DFT results

With PBEsol, we obtain for O3-NaO₂Sc (remark: without LO-TO splitting) a highest-frequency Γ mode without LO–TO splitting of 528 cm^-1.

With PBEsol, we obtain for vacancy-ordered double perovskite Cs2SnCl6 (Fm-3m) (-1% biaxial strain in the (001) plane) (remark: without LO-TO splitting) a highest-frequency Γ mode without LO–TO splitting of 295 cm^-1. In the lab, unstrained Cs2SnCl6 (vacancy-ordered double perovskite, Fm-3m) shows a highest zone-centre phonon of 308 cm⁻¹ (powder, Raman spectroscopy).

With PBEsol, we obtain for InTe (Fm-3m) (remark: without LO-TO splitting) a highest-frequency Γ mode without LO–TO splitting of 89 cm^-1.

Calculations on half-Heusler RuSbTa (at the lattice parameters of ZrRuSb) with LDA (remark: without LO-TO splitting) yield a highest-frequency Γ mode without LO–TO splitting of 208 cm^-1.

Calculations on orthorhombic AgAuS (#63) with LDA (remark: doubtful: it relaxed to a cell whose proportions differ from the given one's by over 8%; without LO-TO splitting) yield a highest-frequency Γ mode without LO–TO splitting of 278 cm^-1.

With PBEsol, we obtain for AlBN2 (P3m1) (remark: without LO-TO splitting) a highest-frequency Γ mode without LO–TO splitting of 1020 cm^-1.

With PET-OMat-S (machine-learned potential), we obtain for tetragonal AgAlRuTa (#119) (remark: without LO-TO splitting) a highest-frequency Γ mode without LO–TO splitting of 269 cm^-1.

Calculations on Ba3P6O6N8 (P-3) with HSE06 (remark: without LO-TO splitting) yield a highest-frequency Γ mode without LO–TO splitting of 1253 cm^-1.

With PBEsol, we obtain for GaAlBP3 (P3m1) (remark: without LO-TO splitting) a highest-frequency Γ mode without LO–TO splitting of 705 cm^-1.

With PBEsol, we obtain for rock-salt NaCl (Fm-3m) (remark: without LO-TO splitting) a highest-frequency Γ mode without LO–TO splitting of 167 cm^-1. In the lab, NaCl (Fm-3m) shows a highest zone-centre phonon of 164 cm⁻¹ (film, far-infrared transmission).

With r2SCAN, we obtain for cubic O₃Re (#221) (remark: without LO-TO splitting) a highest-frequency Γ mode without LO–TO splitting of 709 cm^-1.

Calculations on rhombohedral ordered Sc₀.₅In₀.₅N (#160) with PET-OMAD-S (machine-learned potential) (remark: without LO-TO splitting) yield a highest-frequency Γ mode without LO–TO splitting of 587 cm^-1.